Simulation summary

Calculations on BaPd2Ge2 (I4/mmm) (wavelength: 633, thickness: 10) with DFT-PBEsol yield a minimum ħω_p over polarizations of 4.53 eV, an intermediate principal plasma energy normalized to the largest of 1, a reflectance R at λ = 633 nm of 57 %, a plasmonic FOM (−Re ε/Im ε) at 633 nm of 0.36, a color coordinate L* of 78 and an a* (redness/greenness) of -1. In the lab, LiOH·H2O (C2/m) shows a density of 1.51 g/cm³ (293 K). Calculations on LiOH·H2O (C2/m) with r2SCAN+D4 yield a calculated density of 1.57 g/cm³ and an energy above the convex hull of competing phases of -20 meV per atom. In the lab, Pt3Ga (Pm-3m) shows a formation enthalpy of -165 kJ/mol (powder, direct synthesis calorimetry at 1373 K). With DFT-PBE, we obtain for tetragonal Pt3Ga (#140) a formation enthalpy of -0.45 eV per atom. With r2SCAN+rVV10, we obtain for orthorhombic Ag2CdTeI2 (#44) a formation enthalpy of -0.32 eV per atom. Calculations on trigonal Cu2ZnGa (#164) with PBEsol, at 300 K with vibrations yield a vibrationally corrected PBEsol equilibrium volume at 300 K of 13.60 Å³ per atom. With DFT (LDA), we obtain for SrHfP2 (R-3m) (at 1.5 GPa) an atomic volume of 21.0 Å³ per atom. Calculations on trigonal Pu7Mg5B6 (#157) with DFT-PBE yield an atomic volume of 17.7 Å³ per atom. When VPd3 (I4/mmm) is measured, the volume is 14.34 Å³/atom (diffraction). Calculations on D022 VPd3 (#139) with DFT-PBE yield an atomic volume of 14.7 Å³ per atom. With DFT-PBE, we obtain for monoclinic K2Hf3Se6 (001) (#12) an E_vac − EF of 1.50 eV. Calculations on tetragonal GaYN2 (#115) with PBE0@PBE yield a calculated band gap Eg of 2.24 eV. Calculations on monoclinic ScNb4GaSi3 (#4) with PBEsol, Reuss's bound at 300 K yield a Reuss lower bound on the bulk modulus at T = 300 K from GGA-PBEsol of 165.4 GPa. With r2SCAN+rVV10, we obtain for rhombohedral K5AgP2 (#166) a calculated density of 2.55 g/cm³, an energy above the convex hull of competing phases of 4 meV per atom and a cohesive energy (E_coh) of 2.25 eV per atom.